DFT results

C<sub>14</sub>H<sub>16</sub>N<sub>2</sub>O<sub>6</sub>Zn (space group P-1, triclinic)
functional: r2SCAN+rVV10
C 2p orbital occupancy per atom: 2.7
C 2p-band center vs. VBM (occupied states): -5.05 eV
O 2p orbital occupancy per atom: 4.9
O 2p-band center vs. VBM (occupied states): -3.12 eV

AgCuIn<sub>2</sub>Se<sub>4</sub> (space group I-42m, tetragonal), electrons
functional: r2SCAN with spin–orbit coupling
remark: The undoped crystal's own electrons and holes change the coefficient by 10 μV/K or more up to 10¹⁸ per cm³ at 300 K, up to 10¹⁹ at 600 K and up to 10¹⁹ at 900 K, and the second set's often at heavier doping and lower temperature too. Those values hang on the gap, and on giving electrons and holes the same relaxation time. r2SCAN usually makes a gap too narrow. HSE06 gives these bands a gap of 0.59 eV
Seebeck coefficient (1e+18 cm⁻³ doping, 900 K): -59 uV/K
Seebeck coefficient (1e+19 cm⁻³ doping, 900 K): -82 uV/K

bulk 2H-WS<sub>2</sub> (space group P6<sub>3</sub>/mmc, hexagonal), migration of the Ru interstitial, net charge 0, unpaired electrons: 2
functional: r2SCAN
migration barrier within the (0 0 1) plane: 0.87 eV

potassium electro-sodalite (K<sub>4</sub>Al<sub>3</sub>Si<sub>3</sub>O<sub>12</sub>), at 600 K
functional: r2SCAN
cubic force at classical thermal amplitudes (% of harmonic): 21
percentage contribution of four-phonon processes to the scattering of heat-carrying phonons: 18
tunnelling contribution as a percentage of thermal conductivity: 47

LiSrBS<sub>3</sub> (0 0 1) surface (space group Pnma, orthorhombic), outermost layer 3 S, subsurface SrB, from the bulk band edges
functional: HSE06
surface IP: 6.5 eV

Na6(SO4)2ClF (space group Fm-3m)
functional: r2SCAN
maximum phonon wavenumber: 1196 cm-1
highest zone-centre LO frequency: 1186 cm-1
average phonon wavenumber: 383 cm-1
Debye temperature θ<sub>D</sub> from the average phonon frequency: 736 K
width of the largest phonon bandgap: 357 cm-1
zero-point energy: 71.3 meV/atom

LaAg<sub>3</sub>AuIn (space group R3m, rhombohedral)
functional: r2SCAN
theoretical bandgap energy: 0.2 eV

RuSbP (space group P2<sub>1</sub>/c, monoclinic)
functional: r2SCAN
average QTAIM charge of Ru: -0.15 e
average QTAIM charge of Sb: 0.40 e
average QTAIM charge of P: -0.25 e

monoclinic TlGaSe<sub>2</sub>
functional: PBE+D3
remark: D3 may have made this false; it relaxed far from the starting structure
a-axis lattice constant: 10.856 angstrom
lattice parameter b: 10.835 angstrom
lattice parameter c: 15.980 angstrom
β angle: 103.17 deg
observed: a = 10.772, b = 10.771, c = 15.636 Å (monoclinic layered, literature crystal structure, on the paper's own axes)

Ba<sub>4</sub>Cu<sub>3</sub>Al (space group Pmm2, orthorhombic)
functional: r2SCAN
absorptive part of the interband relative permittivity at 0.5 eV: 49
absorptive part of the interband relative permittivity at 0.75 eV: 28
absorptive part of the interband relative permittivity at 1 eV: 19
absorptive part of the interband relative permittivity at 1.25 eV: 16
absorptive part of the interband relative permittivity at 1.5 eV: 16
absorptive part of the interband relative permittivity at 2 eV: 14

Sc<sub>2</sub>SnP (space group R-3m, rhombohedral)
functional: r2SCAN
reflection dip wavelength λ<sub>dip</sub>: 580 nm
reflectance at the dip: 43 %

Lu<sub>5</sub>GaS<sub>9</sub> (space group P-1, triclinic), Ga monovacancy
functional: r2SCAN with HSE06 band edges
remark: further charges may be stable
(+3/+2) level relative to the valence band maximum: 0.09 eV
(+3/+2) level's depth below the conduction band minimum: 2.67 eV
(+2/+1) level relative to the valence band maximum: 0.51 eV
(+2/+1) level's depth below the conduction band minimum: 2.25 eV
(+1/-1) level relative to the valence band maximum: 1.26 eV
(+1/-1) level's depth below the conduction band minimum: 1.50 eV

ferroelectric orthorhombic HfO<sub>2</sub>, F substitutional on O paired with a Ti substitutional on Hf
functional: HSE06
binding energy (Fermi energy at mid-gap, energy cost of separating the pair): 0.17 eV
binding energy (neutral defects, energy cost of separating the pair): 2.46 eV

CO<sub>2</sub> (space group R-3c, rhombohedral), at 3 GPa
functional: PET-OMAD-S+D3(BJ) (machine-learned potential)
remark: without LO-TO splitting
highest phonon wavenumber at q = 0 (without LO–TO splitting): 2399 cm-1
observed: CO2 (alpha-CO2 (cubic), Pa-3): highest zone-centre phonon 2344 cm⁻¹ (film, 65 K, infrared transmission spectroscopy)

LaBi<sub>2</sub>O<sub>4</sub>Br (space group P4/mmm, tetragonal), -0.8% uniaxial strain along [100]
functional: WC
average volume per atom: 18 Å3/atom

La<sub>2</sub>TiAu<sub>4</sub>O<sub>2</sub> (space group Pnma, orthorhombic)
functional: r2SCAN
calculated density: 10.73 g/cm³
decomposition energy (negative if stable): 38 meV/atom
E<sub>coh</sub>: 5.29 eV atom⁻¹
electronic density of states at the Fermi level N(E<sub>F</sub>): 0.50 per eV per atom